Simulation summary

Compound, Space group, Case, expt., Method, Result
β-zinc molybdate, -, -, ZnMoO4 (P-1): volume 14.27 Å³/atom (diffraction), r²SCAN+D4, volume 11 Å³ per atom
InTeI, "P2_1/c, monoclinic", "two-dimensional crystal, 2-layer stack", -, PBE+D3(BJ), cleavage energy E_cl 0.3 J/m²
zinc chloroborate boracite, -, -, -, DFT-r2SCAN, high-frequency dielectric constant ε_∞ 3.10
manganese(II) chloride, "P-1, triclinic", -, "MnCl2 (hexagonal, R-3m): formation enthalpy -481.3 kJ/mol, or -1.663 eV/atom", r²SCAN+U+rVV10, E_form -1.6 eV per atom
SrRuO4, "I4_1/a, tetragonal", -, -, DFT-PBE, maximum local magnetic moment 0.74 Bohr magnetons; saturation magnetic polarisation J_s 0.00 T; min(E_non-FM) − E_FM -21 meV per magnetic atom
ZrTaN2, "P-6m2, hexagonal", -, -, DFT-r2SCAN, resistivity ρ at 300 K 28 uOhm cm
ordered Ba0.5Sr0.5As, "P6_3/mmc, hexagonal", -, -, DD-r²SCANH with spin-orbit coupling, calculated energy gap 0.7 eV
SrLa (11-20) surface, "P-6m2, hexagonal", d_slab = 15.4 Å, -, DFT-PBEsol, work function φ 2.6 eV
rock-salt magnesium selenide, "Fm-3m, cubic", -, -, r²SCAN+rVV10, Fröhlich polaron mass for electrons 0.370 m_0; m_pol* (large hole polaron) 1.343 m_0; Fröhlich coupling constant for electrons 1.16; binding energy of the large electron polaron 46.5 meV; Fröhlich polaron coupling constant α_h of valence-band holes 2.10; E_b of the large hole polaron 85.2 meV
KYCo2O6, "P4/mmm, tetragonal", -, -, MACE-MPA-0 (machine-learned potential), min. optical phonon freq. at Γ (imag. as negative) -96.72 cm-1
gamma-TiCu, -, -, volume 14.22 Å³/atom (diffraction), DFT-r2SCAN, volume 14 Å³ per atom
CuVBr3, "Cmcm, orthorhombic", -, -, r²SCAN+U+rVV10, volume 26 Å³ per atom
Ag2CaSiS4, I-42m, -, -, r²SCAN+rVV10, E_form -1.0 eV per atom
CaLu2Se4, "P2/m, monoclinic", -, -, DFT-HSE06, calculated smallest direct gap 1.92 eV
ThFe2SiC, "Cmcm, orthorhombic", -, -, DFT-r2SCAN, total magnetic moment per atom 0.0 μ_B/atom
Ti2Se2S, "P2_1/m, monoclinic", -, -, DFT-r2SCAN, maximum local magnetic moment 0.61 Bohr magnetons; saturation magnetic polarisation J_s 0.00 T; magnitude of the spin polarisation of the Fermi-level density of states 0.0 %; min(E_non-FM) − E_FM -11 meV per magnetic atom
gahnite (zinc aluminate), -, uniaxially strained by +0.8% along [001], "unstrained ZnAl2O4 (Fd-3m): thermal conductivity 27.3 W/(m K) (ceramic, 97.0% dense, xenon flash)", DFT-PBEsol, min. optical phonon freq. at Γ (imag. as negative) 186.4 cm-1; average lattice thermal conductivity at 300 K 27.67 W/(m·K); in-plane (⊥ c) lattice thermal conductivity at 300 K 27.80 W/(m·K); c-axis lattice thermal conductivity at 300 K 27.39 W/(m·K); orientation-averaged phonon thermal conductivity at 300 K for isotopically pure material 28.40 W/(m·K)
FeVO3F, "Cc, monoclinic", -, "FeVO3F (rutile, P42/mnm): density 4.65 g/cm³ (X-ray density, X-ray cell)", r²SCAN+U, theoretical density 4.54 g/cm3
BaBe3Te4, Ama2, -, -, DFT-HSE06, calculated energy gap 2.5 eV
Lu(OH)3, P1, -, -, r²SCAN+D4, E_form -2.1 eV per atom
β-germanium nitride, "P6_3/m, hexagonal", -, -, DFT-PBEsol, volume 12 Å³ per atom
2H-silicon carbide (11-20) surface, -, "10.8 Å slab, dangling bonds saturated with H", -, HSE06@PBE, surface ionization potential 5.6 eV
Ta2RuAg, "I4/mmm, tetragonal", -, -, DFT-PBEsol, theoretical density 14.81 g/cm3; avg. NN distance r_NN 2.819 angstrom; unit cell dimension a 4.028 angstrom; lattice parameter c 7.890 angstrom; mean distance between the silver site and the 12 closest atoms 2.829 angstrom
lead, "Fm-3m, cubic", at 1 gigapascals, "Pb (Fm-3m) at ambient pressure: a = 4.94 Å, density 11.35 g/cm³ (at STP)", DFT-PBEsol, unit cell dimension a 4.902 angstrom; theoretical density 11.68 g/cm3; avg. NN distance r_NN 3.466 angstrom; shortest Pb nearest-neighbour distance 3.466 angstrom; d_max from Pb to its first coordination shell 3.466 angstrom; relative volume variation -1.981 %